Computed values

HSE06 hybrid DFT gives CsNa2P [Pmmn, #59] (remark: without LO-TO splitting) a top optical phonon of 229 cm-1.
r2SCAN meta-GGA gives ScB3N4 [Pm, #6] (remark: without LO-TO splitting) a top optical phonon of 1202 cm-1.
r2SCAN meta-GGA gives brannerite-type cadmium metavanadate (remark: without LO-TO splitting) a top optical phonon of 918 cm-1.
MACE-MPA-0 (machine-learned potential) gives Y2HfN3 [I4/mmm] (remark: without LO-TO splitting) a top optical phonon of 523 cm-1.
When GaP (F-43m) is measured, the highest zone-centre phonon is 367 cm⁻¹ (zinc blende, Raman spectroscopy). B3LYP predicts that gallium(III) phosphide (GaP) (remark: without LO-TO splitting) has a top optical phonon of 349 cm-1.
HSE06 hybrid DFT predicts that Cu2CdSiS2Se2 [Fmm2, #42] (at 2 GPa) (remark: without LO-TO splitting) has a top optical phonon of 494 cm-1.
GFN1-xTB (tight binding) gives Nb8Pt [Fmmm] (remark: without LO-TO splitting) a top optical phonon of 174 cm-1.
r2SCAN meta-GGA gives Al4AsBi3 [P-43m, #215] (remark: without LO-TO splitting) a top optical phonon of 337 cm-1.
r2SCAN+U gives diuranium oxide phosphate (U2O(PO4)2) [Cmce, #64] (remark: without LO-TO splitting) a top optical phonon of 1245 cm-1.
DFT (PBEsol) predicts that Ni5Al3 [Cmmm, #65] ((010) plane strained biaxially by +3%, remaining dimensions unchanged) (remark: without LO-TO splitting) has a top optical phonon of 360 cm-1.
r2SCAN meta-GGA predicts that Sr2YSbO6 [P21/c] (remark: without LO-TO splitting) has a top optical phonon of 743 cm-1.
DFT (PBEsol) gives Li3LaBi2 [P-3m1] (remark: without LO-TO splitting) a top optical phonon of 358 cm-1.